{"compound": "calcium cerium iodide CaCeI6", "space_group": "C2/c", "method": "r²SCAN+rVV10", "⟨q_Bader⟩(Ca) [e]": 1.51, "⟨q_Bader⟩(Ce) [e]": 1.86, "⟨q_Bader⟩(I) [e]": -0.56}
{"compound": "lanthanum gold bromide La4AuBr5", "space_group": "C2/m", "method": "r²SCAN+rVV10", "DOS at the Fermi level (SOC included) [per eV per atom]": 0.45}
{"compound": "Ta-Be-Al compound Ta4BeAl", "space_group": "P4/mcc", "system": "(112) facet", "method": "r²SCAN", "surface energy [J/m2]": 2.90}
{"compound": "Y3Zn2", "space_group": "P4/mmm", "method": "r²SCAN", "NN Y–Zn separation [angstrom]": 3.07, "nearest-neighbour spacing d(Y–Y) [angstrom]": 3.55}
{"compound": "C6H5N3O", "space_group": "P21/c", "method": "HSE06", "calculated lowest direct bandgap [eV]": 4.15, "calculated E_gap with SO coupling [eV]": 4.15}
{"compound": "MgSb2Te4", "space_group": "R-3m", "system": "mobile electrons", "method": "HSE06 with spin–orbit coupling", "peak relaxation-time-normalized power factor at 300 K [×10¹⁰ W/(m K² s)]": 22, "peak relaxation-time-normalized power factor at 600 K [×10¹⁰ W/(m K² s)]": 60}
{"compound": "C12H12BIN8Pb", "space_group": "P-1", "method": "r²SCAN+rVV10", "5p-projected electron count per I site in the occupied bands": 5.6, "iodine 5p band centre (filled states only, valence band top at zero) [eV]": -0.33}
{"compound": "Ti-Ta-Nb-Ru compound Ti3Ta2NbRu6", "space_group": "I4/mmm", "system": "neutral tantalum-on-titanium antisite defect (Ta_Ti) (site 1 of 2), 24-atom simulation cell, with respect to the elemental phases", "method": "rev-vdW-DF2", "remark": "doubtful: it includes the strain energy of another functional's geometry", "defect formation energy [eV]": 1.10}
{"compound": "amorphous Al0.62Si0.38O0.79N0.6", "method": "r²SCAN+rVV10", "remark": "a learned potential made the glass", "amorphous limit of thermal conductivity (Cahill–Pohl) at 300 K [W/m·K]": 1.4, "high-temperature amorphous limit of thermal conductivity (Cahill–Pohl) [W/m·K]": 2.0, "longitudinal sound speed cL [km/s]": 8.46, "shear sound velocity [km/s]": 4.74}
{"compound": "Sc-Zr-In compound ScZrIn", "space_group": "P6_3/mmc", "method": "PET-OMat-S (machine-learned potential)", "volume [A^3/atom]": 22.7}
{"compound": "La-Ni-Ir-Zn compound La3NiIr2Zn3", "space_group": "P-62m", "method": "r²SCAN", "absolute value of eQV_zz/h at the nickel nucleus [MHz]": 4.30, "max. NQR freq. (Ni) [MHz]": 2.15, "Zn-site Vzz [×10²¹ V/m²]": 2.55, "quadrupole asymmetry parameter for zinc": 0.12, "absolute value of eQV_zz/h at the zinc nucleus [MHz]": 7.53, "max. NQR freq. (Zn) [MHz]": 2.25}
{"compound": "Zr-Cu compound Zr2Cu3", "space_group": "P4/nmm", "method": "r²SCAN", "color coordinate L*": 79, "CIELAB a* (+ red, − green)": -1, "CIELAB yellow-blue coordinate b*": 2, "C*ab": 2}
{"compound": "Zr-Co-Zn compound ZrCoZn2", "space_group": "Cmcm", "method": "r²SCAN with spin–orbit coupling", "magnetocrystalline anisotropy K [MJ/m³]": 0.61, "MAE [meV per magnetic atom]": 0.23}
{"compound": "HoOCl", "space_group": "P4/nmm", "method": "r²SCAN", "electron Fröhlich coupling constant": 2.63, "stabilisation energy of the electron polaron [meV]": 113, "valence-band Fröhlich constant": 4.43, "polaron binding energy Ep (holes) [meV]": 196, "polaron effective mass mp* (holes) [m_e]": 4.9}
{"compound": "AgGaTe2", "space_group": "I-42d", "system": "electrons", "method": "r²SCAN with spin–orbit coupling", "remark": "The undoped crystal's own electrons and holes change the coefficient by 10 μV/K or more up to 10¹⁸ per cm³ at 900 K, and the second set's often at heavier doping and lower temperature too. Those values hang on the gap, and on giving electrons and holes the same relaxation time. r2SCAN usually makes a gap too narrow. HSE06 gives these bands a gap of 1.05 eV", "thermopower at 900 K for a doping level of 1e+18 cm⁻³ [uV/K]": -322, "thermopower at 900 K for a doping level of 1e+19 cm⁻³ [uV/K]": -179, "thermopower at 900 K for a doping level of 1e+20 cm⁻³ [uV/K]": -122}
{"compound": "barium tantalum oxide BaTa3O8", "space_group": "P2_1/m", "method": "PBEsol", "volume [A^3/atom]": 15.1}
{"compound": "Ca4Rh3H12", "space_group": "Im-3m", "method": "r²SCAN", "avg. Bader vol. (Ca) [Å3]": 12.9, "avg. Bader vol. (Rh) [Å3]": 18.3, "avg. Bader vol. (H) [Å3]": 7.1}
{"compound": "wurtzite CdTe", "system": "-1% axial strain in the [0001] direction", "method": "LDA", "volume [A^3/atom]": 32.8, "expt.": "unstrained CdTe (F-43m): volume = 34.01 Å³/atom (diffraction)"}
{"compound": "tetragonal tantalum phosphide (001) on face-centered cubic aluminum(100), coincidence cell 4", "method": "r²SCAN+rVV10", "minimum interfacial distance [angstrom]": 2.63}
{"compound": "AgNaSn2I6", "space_group": "R3", "method": "HSE06", "remark": "without LO-TO splitting", "highest phonon wavenumber at q = 0 (without LO–TO splitting) [1/cm]": 142}
{"compound": "Ba-Ca-Mg-Bi compound BaCaMgBi2", "space_group": "Cmc2_1", "method": "Boltzmann equation in r²SCAN+rVV10", "relative coherence contribution to the lattice thermal conductivity at 300 K (BTE, r2SCAN) [%]": 3.80, "lattice thermal conductivity anisotropy ratio κ_max/κ_min at 300 K (BTE, r2SCAN)": 1.74, "smallest principal value of the lattice thermal conductivity tensor at 300 K from the Boltzmann transport equation with r²SCAN [W/m·K]": 1.46, "average phonon linewidth-to-frequency ratio at 300 K from the Boltzmann transport equation with r2SCAN [%]": 1.48, "direction-averaged lattice thermal conductivity κL at 300 K from dispersion-corrected r2SCAN [W/m·K]": 1.94}
{"compound": "Mg2PdPtSi4Sr2", "space_group": "C222", "system": "biaxially strained by +2.25% in the (100) plane, cell otherwise fixed", "method": "PBEsol", "minimum optical phonon frequency ω_min at the Γ point (imaginary modes negative) [1/cm]": 74.55}
{"compound": "sodium lead niobium sulfide Na3Pb2NbS6", "space_group": "C2/m", "method": "r²SCAN shifted to the HSE06 gap", "refractive index along the a axis at 589 nm": 1.88, "refractive index along the b axis at 589 nm": 1.65, "n(589 nm, E ⊥ ab)": 2.94}
{"compound": "TaB2 on SiGe(110)", "method": "r²SCAN with HSE06 band edges", "remark": "this method failed its lab check", "electron barrier height [eV]": 0.56, "hole barrier height [eV]": 0.47}